DFT results

Calculations on K2BaNpF8 (I-4m2) with DFT-r2SCAN yield a Np spin moment magnitude (with SOC) of 2.53 Bohr magnetons and a net spin moment with SOC of 2.88 μB per formula unit.
With DFT-r2SCAN, we obtain for Y$_{3}$Rh$_{4}$Ga$_{2}$ (C2/m) an elastic tensor component C$_{46}$ of 9.0 GPa.
Calculations on CsTl$_{2}$Bi$_{2}$Cl$_{9}$ (P$\bar{3}$m1) with DFT-r2SCAN yield a r2SCAN gap without SOC of 3.27 eV.
With DFT-r2SCAN, we obtain for CsHgN3O6 (R3) (-4.5% biaxial strain in the (0001) plane, other dimensions held) (remark: doubtful) a hole effective mass (harmonic mean over directions) of 1.281 mₑ.
With MACE-MPA-0 (machine-learned potential), we obtain for WCu4Al (Cmmm) a bulk modulus B of 151 GPa.
With r2SCAN with HSE06 band edges, we obtain for the H interstitial in BiScO$_{4}$ (Cmmm) (assuming phase equilibrium with the bulk decomposition products) a formation energy (E$_{F}$ = E$_{g}$/2) of -0.33 eV.
With DFT-HSE06, we obtain for Cs$_{2}$SrIrO$_{6}$ (Fm$\bar{3}$m) a largest absolute integrated magnetization in any Ir atomic sphere of 0.41 Bohr magnetons.
Calculations on In2Ga5P7 (R3m) with DFT-r2SCAN yield a lowest zone-center optical phonon frequency (negative if imaginary) of 39.18 1/cm.
Calculations on V$_{2}$CrB$_{6}$ (P6/mmm) with DFT-r2SCAN (remark: metallic, and in good metals electrons carry most of the heat) yield a ratio of bulk to shear moduli (K/G) of 1.15, a longitudinal wave velocity of 10.6 km/s, a shear-wave speed c$_{s}$ of 6.76 km/s, a mean sound velocity v$_{m}$ of 7.43 km/s, a Debye temp. of 1117 K and a lower limit of lattice thermal conductivity of 3.4 W/(m·K).
With HISS, we obtain for NbHfCN (I$\bar{4}$m2) an electronic density of states near the Fermi level (within about 0.2 eV) of 0.206 states/eV per atom.
Calculations on GdNiAl$_{4}$Ge$_{2}$ (R$\bar{3}$m) with DFT-r2SCAN (remark: metallic, and in good metals electrons carry most of the heat) yield a ratio of bulk to shear moduli (K/G) of 1.45, a longitudinal wave velocity of 5.86 km/s, a shear-wave speed c$_{s}$ of 3.51 km/s, a mean sound velocity v$_{m}$ of 3.88 km/s, a Debye temp. of 436 K and a lower limit of lattice thermal conductivity of 1.0 W/(m·K).
Calculations on a (100)-oriented Ti$_{2}$VSi$_{2}$ surface (P4/mbm) (6.4-Å-thick slab) with DFT-PBEsol yield a work function Φ of 4.09 eV.
With r2SCAN+rVV10, we obtain for KMnBi (P4/nmm) (evaluated at temperature T = 300 K) a median speed of heat-carrying phonons along the highest-κ direction of 1.2 km/s and a median lifetime of the phonons responsible for heat conduction along the easiest heat-flow direction of 26 ps.
With optB86b-vdW, we obtain for RePt$_{2}$ (P$\bar{3}$m1) a net spin moment of 0.00 Bohr magnetons per atom.
With DFT-r2SCAN, we obtain for half-Heusler TaRhSn (remark: signs depend on the cell's orientation) an ionic Pockels coefficient r41 of -0.94 pm/V.
Calculations on PdAg$_{4}$Au (C2/m) with DFT-r2SCAN (remark: metallic, and in good metals electrons carry most of the heat) yield a ratio of bulk to shear moduli (K/G) of 3.52, a longitudinal wave velocity of 3.74 km/s, a shear-wave speed c$_{s}$ of 1.70 km/s, a mean sound velocity v$_{m}$ of 1.92 km/s, a Debye temp. of 222 K and a lower limit of lattice thermal conductivity of 0.60 W/(m·K).
With DFT-r2SCAN, we obtain for Mg$_{2}$Ag$_{9}$Al$_{4}$ (P$\bar{3}$m1) a (ρλ)_max (worst transport axis) of 12.5 ×10⁻¹⁶ Ω m².
With BEEF-vdW, we obtain for CsSnFBr$_{2}$ (P2$_{1}$/m) (at p = 1.5 GPa) a volume per atom of 31.9 Å³/atom.
With DFT-HSE06, we obtain for NiCo2Te4 (C2/m) a largest absolute integrated magnetization in any Co atomic sphere of 1.13 Bohr magnetons and a largest absolute integrated magnetization in any Ni atomic sphere of 1.05 Bohr magnetons.
With DFT-r2SCAN, we obtain for ScSiO2N (P63cm) a computed energy band gap of 3.91 eV.
With r2SCAN+rVV10, we obtain for HfGeS3 (Pnma) (at 300 K) a cubic force at classical thermal amplitudes (% of harmonic) of 17, a percentage contribution of four-phonon processes to the scattering of heat-carrying phonons of 8 and an off-diagonal contribution to lattice thermal conductivity in percent of 4.
With DFT-r2SCAN, we obtain for BaRh2GeP (I4mm) a real part of the relative permittivity at 633 nm of 4.1 and an imaginary permittivity ε″ at 633 nm of 13.
Calculations on CsCu$_{2}$BrCl$_{2}$ (P2$_{1}$/m) with r2SCAN+rVV10 yield a bulk modulus B of 21 GPa.
Calculations on Ga-Sn-O glass (cation ratio Ga:Sn = 58:42) with DFT-r2SCAN (remark: a learned potential made the glass) yield a static dielectric constant of 12.110.
Calculations on MnRh$_{2}$WO$_{8}$ (Cmmm) (biaxially strained by -2.4% in the (100) plane) with DFT-HSE06 yield a highest spin magnetic moment among all atomic sites of 2.994 Bohr magnetons.
Calculations on WReS$_{3}$Te (P3m1) (shear strain of +2.25% between the [0001] and [1$\bar{1}$00] directions) with r2SCAN+D3(BJ) yield a lowest zone-center optical phonon frequency (negative if imaginary) of 19.77 1/cm.
With HSE06 + SOC, we obtain for a ZnS$_{0.0625}$Te$_{0.9375}$/MgSe heterostructure (substrate: CdSe(001)) a conduction band offset ΔE$_{c}$ (positive if lower in ZnS$_{0.0625}$Te$_{0.9375}$) of -0.121 eV, a valence band offset ΔE$_{v}$ (positive if lower in MgSe) of 1.625 eV, a computed energy gap of ZnS$_{0.0625}$Te$_{0.9375}$ of 1.853 eV and a computed energy gap of MgSe of 3.356 eV.
With DFT-r2SCAN, we obtain for LaInGe (Cmcm) a (ρλ)_max (worst transport axis) of 50.5 ×10⁻¹⁶ Ω m².
With DFT-HSE06, we obtain for interstitial Sn in Ba2Sn (Pnma) (remark: further charges may be stable) a (1+/0) defect level above the top of the valence band of 0.21 eV and a donor ionization energy (1+/0) of 0.15 eV.
Calculations on Ca$_{2}$BeGe$_{2}$O$_{7}$ (P$\bar{4}$2$_{1}$m) with DFT-r2SCAN yield a 1D u$_{rms}$(Ca) at 298 K of 0.108 angstrom, a 1D u$_{rms}$(Be) at 298 K of 0.094 angstrom and a 1D u$_{rms}$(Ge) at 298 K of 0.077 angstrom.
With DFT-r2SCAN, we obtain for ZnS (P63mc) a volume per atom of 19.6 Å³/atom. When it is measured, the volume is 19.78 Å³/atom (16-layer polytype, diffraction).
Calculations on W$_{3}$Se$_{2}$S$_{4}$ (P$\bar{6}$m2) with r2SCAN+rVV10 (remark: has imaginary modes) yield a most negative phonon frequency of -9 1/cm and a highest lattice vibrational frequency of 434 1/cm.